{"formula": "VB2 in contact with 3C-SiC (100)", "xc": "r2SCAN with HSE06 band edges", "remark": "this method failed its lab check", "n-SBH [eV]": -0.09, "p-SBH [eV]": 2.32}
{"formula": "C12H11Cl3CoN6", "sg": "P-1", "xc": "r2SCAN+D3(BJ)", "net magnetization [μB/atom]": 0.09}
{"formula": "Zr6PTe2", "sg": "P-62m", "xc": "r2SCAN", "average Bader charge of Zr [e]": 0.89, "average Bader charge of P [e]": -2.09, "average Bader charge of Te [e]": -1.64}
{"formula": "HfMn2Ge2", "sg": "I4/mmm", "xc": "r2SCAN", "ratio of absorption cross-section to particle volume for a small sphere suspended in water at wavelengths of 400 to 700 nm [μm²/μm³]": 16, "ratio of absorption cross-section to particle volume for a small sphere suspended in water at wavelengths of 700 to 1350 nm [μm²/μm³]": 6.0}
{"formula": "high-temperature lanthanum borate", "case": "thulium substituting for lanthanum (TmLa), in the growth that favours it most", "xc": "r2SCAN with HSE06 band edges", "remark": "further charges may be stable", "formation energy (charge -2, Fermi level at VBM) [eV]": 11.95}
{"formula": "Ag2HgSiTe2Se2", "sg": "P1", "case": "no spin", "xc": "HSEsol", "computed bandgap [eV]": 1.31}
{"formula": "TaAg3Br2Cl6", "sg": "C2/m", "xc": "r2SCAN+rVV10", "m* of holes at 8° from the normal to (100) [m_e]": 0.58, "hole effective mass along b [m_e]": 1.7, "m_h at 8° to [001] [m_e]": 2.9}
{"formula": "ordered Cd0.2Zn0.8O", "sg": "I-4m2", "xc": "r2SCAN + SOC", "remark": "The undoped crystal's own electrons and holes change the coefficient by 10 μV/K or more up to 10¹⁸ per cm³ at 600 K and up to 10¹⁹ at 900 K, and the second set's often at heavier doping and lower temperature too. Those values, of which some even have their sign reversed, hang on the gap, and on giving electrons and holes the same relaxation time. r2SCAN usually makes a gap too narrow. HSE06 gives these bands a gap of 1.88 eV", "σ/τ at zero doping and T = 600 K [×10¹⁸ per Ω m s]": 0.0084, "σ/τ at zero doping and T = 900 K [×10¹⁸ per Ω m s]": 0.15}
{"formula": "indium tellurate (In2TeO6)", "sg": "P321", "case": "indium-on-tellurium antisite defect (InTe), site 1a at 0 0 0, in the growth that favours it most", "xc": "r2SCAN with HSE06 band edges", "formation energy (charge -3, Fermi level at VBM) [eV]": 12.56}
{"formula": "V2TlCs3O8", "sg": "P-3m1", "xc": "r2SCAN", "effective mass of electrons in the (001) plane [m_e]": 7.1}
{"formula": "V5As3 (100)", "sg": "I4/mcm", "case": "top layer V, then As", "xc": "r2SCAN", "outward displacement of the outermost V atoms relative to the slab centre [Å]": -0.34}
{"formula": "Bi2Se3", "sg": "P21/m", "case": "at 300 K", "xc": "r2SCAN+rVV10", "κ_ph [W m-1 K-1]": 0.90, "isotopically pure lattice thermal conductivity [W m-1 K-1]": 0.91, "lattice thermal conductivity at a grain size of 100 nm [W m-1 K-1]": 0.71, "lattice thermal diffusivity α_L [mm²/s]": 0.68, "volumetric heat capacity at constant volume [MJ/(m³ K)]": 1.32, "heat-capacity-weighted anharmonic linewidth-to-frequency ratio in percent": 5.7, "expt.": "Bi2Se3 (R-3m): thermal conductivity 1.34 W/(m K) (300 K)"}
{"formula": "GaCr2Mo", "sg": "Ama2", "xc": "HSE06", "computed bandgap [eV]": 0.00}
{"formula": "P4/nmm SnO(001) on Imma Zn2SnO4(001) [spinel (100)]", "xc": "r2SCAN+rVV10 with HSE06 band edges", "valence-band edge of SnO above that of Zn2SnO4 [eV]": 1.89, "conduction-band edge of SnO above that of Zn2SnO4 [eV]": -0.685}
{"formula": "Ba2GeS4", "sg": "P21/m", "case": "electrons", "xc": "r2SCAN + SOC", "S (300 K, doping 1e+18 cm⁻³) [μV/K]": -541, "S (300 K, doping 1e+19 cm⁻³) [μV/K]": -345, "S (300 K, doping 1e+20 cm⁻³) [μV/K]": -164, "S (300 K, doping 1e+21 cm⁻³) [μV/K]": -35}
{"formula": "TbMg (111) (Pm-3m) grown on Ti3SiC2 (0001) (P63/mmc)", "xc": "r2SCAN+rVV10", "closest atomic contact across the interface [Å]": 2.72, "contact potential difference Φ(TbMg) − Φ(Ti3SiC2) [eV]": -2.33}
{"formula": "ZnAg2SiO4 (011)", "sg": "Pc", "case": "top layer half a plane of Ag, then Ag and O, from the bulk band edges", "xc": "r2SCAN", "surface EA [eV]": 4.49}
{"formula": "Zn6Rh", "sg": "Fm-3m", "xc": "r2SCAN", "bare intraband plasma frequency ħω_p [eV]": 4.57, "lowest plasmon energy ħω_pl [eV]": 12.93, "plasmonic FOM (−Re ε/Im ε) at 633 nm": 0.15, "opaque-surface solar absorptance α_sol [%]": 39, "visible light transmittance of a 10 nm film [%]": 31, "average imaginary part of the interband relative permittivity (800–2500 nm)": 46}
{"formula": "PtHf2SeS3Te2", "sg": "Cm", "xc": "r2SCAN+D3(BJ)", "remark": "doubtful: the gap is so narrow that the bands may be crossed or inverted", "computed bandgap [eV]": 0.11}
{"formula": "epsilon-Cu15Si4", "xc": "r2SCAN", "bulk modulus K [GPa]": 164}
{"formula": "Sn4Sb3", "sg": "R-3m", "xc": "r2SCAN", "net magnetization [μB/atom]": 0.00}
{"formula": "ZrNaCsTe3", "sg": "Cmcm", "xc": "r2SCAN+rVV10", "energy above the convex hull [meV/atom]": 52, "cohesive energy [eV per atom]": 3.71, "calculated density [g/cm³]": 4.36, "E_form (SOC) [eV per atom]": -1.142}
{"formula": "alpha-gallium nitride", "case": "pair made of beryllium substituting for gallium and magnesium substituting for gallium (BeGa–MgGa)", "xc": "HSE06", "remark": "the host may rearrange around Be_Ga–Mg_Ga(+1)", "metastable (+/0) defect level above the top of the valence band [eV]": 0.45, "metastable donor ionization energy (+/0) [eV]": 2.75}
{"formula": "rubidium hexabromouranate(V) (RbUBr6)", "sg": "R-3", "xc": "r2SCAN+rVV10", "Rb 4p electron count per atom (filled states)": 6.0, "mean energy of the filled rubidium 4p states measured from the valence band edge [eV]": -9.80, "U 6d electron count per atom (filled states)": 2.5, "U 5f electron count per atom (filled states)": 2.8, "mean energy of the filled uranium 5f states measured from the valence band edge [eV]": -0.88, "Br 4p electron count per atom (filled states)": 5.2}